First-principles data

r2SCAN gives a neutral Mg-on-Ca antisite defect in Ca<sub>4</sub>Mg (I4/m) (25-site supercell) a mean outward shift of the defect site's first shell of neighbours of -0.100 Å and a largest shift of a host atom of 0.208 Å.
HSE06 predicts that a Cu–Zn defect pair (Cu<sub>i</sub>–Zn<sub>Si</sub>) in c-elemental silicon has a binding energy (positive if they attract) (Zn_Si(0) + Cu_i(+1) → Zn_Si–Cu_i(+1)) of 0.75 eV, a binding energy (positive if they attract) (Zn_Si(-1) + Cu_i(+1) → Zn_Si–Cu_i(0)) of 1.01 eV and a binding energy (positive if they attract) (Zn_Si(-2) + Cu_i(+1) → Zn_Si–Cu_i(-1)) of 1.28 eV.
In experiments on TaS2 (P63/mmc), the plasma energy is 2.98 eV (single crystal, in the basal plane, in-plane reflectivity). r2SCAN, from the optical spectrum predicts that TaS<sub>2</sub> (tantalum disulphide) (P6<sub>3</sub>mc) has a plasma energy of the free electrons of 2.95 eV.
r2SCAN+rVV10 gives K4CrPu3S8 (R-3m) a hole mass (in the ab plane) of 40 m_e.
HSE06 predicts that ordered CdTe<sub>0.5</sub>Se<sub>0.5</sub> (I-42d) has a calculated band gap of 1.5 eV.
HSE06 predicts that Al<sub>2</sub>BP<sub>2</sub>As(11-20) (P3m1) (slab thickness = 7.4 Å) has a surface ionization energy of 5.8 eV.
PBEsol predicts that Ti<sub>2</sub>Co<sub>3</sub>Ga(10-10) (P-3m1) (slab thickness = 7.1 Å) has a net moment of 0.0 μB per atom.
r2SCAN+rVV10 gives orthorhombic Mg<sub>2</sub>SiO<sub>4</sub>(101) deposited on hexagonal YCuO<sub>2</sub>(11-20) a work of separation of 1.97 J/m², a shortest distance across of 2.00 Å and an interface dipole of -0.36 eV.
MACE-MPA-0 (machine-learned potential) gives Pb4N2BrI (R-3m) an energy of formation of 0.1 eV per atom.
PET-OMat-S (machine-learned potential) predicts that Sb-site Ge (site 1 of 6) in In<sub>3</sub>Ga<sub>4</sub>AsSb<sub>6</sub> (Cm) (substitution level 1/18) has a substitution energy of 0.5 eV.
PBEsol predicts that Ba<sub>2</sub>AuCuP<sub>2</sub> (P-6m2) has a density of states within about 0.2 eV of the Fermi level of 0.182 states/eV per atom, a shear modulus (Hill average) of 36.06 GPa, a Young's modulus (Hill average) of 91.91 GPa, an elastic constant C11 of 126.3 GPa, an elastic constant C12 of 47.51 GPa and an elastic constant C13 of 44.13 GPa.
LDA predicts that LaZnSi (P-6m2) (+3% equibiaxial strain in (0001)) (remark: without LO-TO splitting) has a top optical phonon of 293 cm⁻¹.
HSE06 gives CuReBr<sub>6</sub> (C2/m) a calculated least direct gap of 0.87 eV.
r2SCAN+rVV10 predicts that Rb<sub>2</sub>U<sub>2</sub>VSe<sub>6</sub> (C2/m) has a band centre from the Fermi level (filled shells, V 3d) of -1.46 eV, an electrons per atom (filled shells, Se 4p) of 4.6 and a band centre from the Fermi level (filled shells, Se 4p) of -2.98 eV.
r2SCAN+U gives BiCrGeO6 (P42nm) a Curie Weiss temperature of -40 K.
HSE06 predicts that NaHS<sub>3</sub> (P2<sub>1</sub>) has a calculated band gap of 2.8 eV.
HSE06 gives Cs-site Ba in CsOH·3H<sub>2</sub>O (P2<sub>1</sub>/c) a transition level above valence band (+1/0) of 6.24 eV and a transition level below conduction band (+1/0) of 0.27 eV.
r2SCAN+rVV10 gives cubic RuAl(100) deposited on cubic GeTe(100) a shortest distance across of 2.48 Å and an interface dipole of 0.58 eV.
r2SCAN+U predicts that CuCrTiO<sub>4</sub> (P2/m) has a density of 4.33 g/cm³ and an energy above competing phases of 112 meV/atom.
HSE06 gives NaCdF<sub>3</sub> (R3c) a calculated band gap of 5.6 eV.
r2SCAN predicts that BaSrPdAg (F-43m) has an interband ε2 (0.5 eV) of 20, an interband ε2 (0.75 eV) of 5.3, an interband ε2 (1 eV) of 2.6, an interband ε2 (1.25 eV) of 4.6, an interband ε2 (1.5 eV) of 14 and an interband ε2 (2 eV) of 13.
r2SCAN predicts that alpha2-Au<sub>3</sub>Zn(401) has a surface energy of 1.0 J/m².
r2SCAN+rVV10 predicts that Ag<sub>3</sub>PuBr<sub>7</sub> (Cm) has an energy above hull of 61 meV/atom, a cohesive energy of 3.04 eV/atom, a density of 5.47 g/cm³ and a formation energy with spin-orbit coupling of -0.903 eV/atom.
HSE06 predicts that the Ba(3d5/2) photoemission peak of BaTiOF4 (Pbcm, orthorhombic) has a binding energy from the valence band top of 772.90 eV.